Q: What does anisotropic Eliashberg theory in PBEsol give for Mg2IrH4 (space group C2/m)?
A: The Tc obtained by solving the anisotropic Eliashberg equations is 8.7 K.

Task: estimate the WC result for RhCuAl (space group F-43m).
Answer: computed band-gap energy 0.0 eV

Q: What does r2SCAN+rVV10 give for KSnTaS5 (space group P1) (remark: without LO-TO splitting)?
A: The top zone-centre optical mode is 446 cm-1.

Task: estimate the DFT (PBEsol) result for TiAu (space group P4/nmm) (on the lattice of TiCu).
Answer: computed band-gap energy 0.0 eV

Task: estimate the DFT-LDA result for Al3PSb2 (space group I-4m2).
Answer: E_f -0.2 eV atom⁻¹

Q: What does DFT (PBEsol) give for BaTiN2 (space group P4/nmm)?
A: The ρ_calc is 5.69 g/cm3.

Task: estimate the DFT (PBE) result for HfSnO4 (space group Pmn21) (remark: doubtful: it includes the strain energy of another functional's geometry).
Answer: E_f -2.5 eV atom⁻¹

Task: estimate the PW91 result for perovskite potassium trifluoromagnesate (pressurized to 6 GPa).
Answer: effective mass of electrons 0.52 m_e

Q: What does r2SCAN+U give for Li4CrBr6F (space group F-43m)?
A: The maximum on-site magnetic moment is 2.92 μB, the μ_0M_s is 0.00 T and the energy of the lowest non-ferromagnetic order relative to the ferromagnetic state is -2 meV per magnetic atom.

Q: What does r2SCAN meta-GGA give for ScNi2Si3 (space group I4/mmm)?
A: The solar absorptance αs (flat surface) is 46 %, the Q_LSP (−ε′/ε″) at 633 nm is 0.00, the reflectance at 633 nm is 51 %, the daylight transmittance at a film thickness of 10 nm is 28 %, the difference in %R between polarizations (λ = 633 nm) is 12 points and the Ep,mid/Ep,max of the three principal plasma energies is 1.

Q: What does HSE06 hybrid DFT give for Rb2Sn2O3 (space group R-3m)?
A: The computed band-gap energy is 1.7 eV.

Task: estimate the r2SCAN+rVV10 result for NaAs4O6Br (space group C2/m).
Answer: minimum optical phonon frequency at q = 0 29 cm-1, highest Γ-point phonon frequency including LO–TO splitting 807 cm-1 and smallest eigenvalue of the total (electronic + ionic) static dielectric tensor 9.58

Experiment gives BiSBr (Pnma) a smallest direct gap of 1.97 eV (nanostructure, diffuse reflectance).
Q: What does HSE06 hybrid DFT give for demicheleite-(Br) (bismuth thiobromide)?
A: The computed smallest direct gap is 2.83 eV.

Task: estimate the DFT (PBEsol) result for SnGe2O6 (space group P42/mnm).
Answer: mean atomic volume 10 Å3/atom

Q: What does DFT-LDA give for a 2D sheet of cupric selenide (space group Pmmn) (4 ML)?
A: The cleavage energy Ecl is 0.3 J/m².

Experimentally, InN (P63mc) has a volume of 15.39 Å³/atom (diffraction).
Task: estimate the PET-OMAD-S (machine-learned potential) result for indium mononitride.
Answer: mean atomic volume 16 Å3/atom